DFT results

| Formula | Space group | Theory | Result | measured |
|---|---|---|---|---|
| cubic BaSnO3 | Pm-3m | MS-PBEl | mean atomic volume 14 Å3/atom | volume = 13.87 Å³/atom (diffraction) |
| Ni6SiSe2 | I4mm, tetragonal | DFT-r2SCAN | worst-axis ρ0λ 113 ×10⁻¹⁶ Ω m²; spin polarization of the current 8 % | - |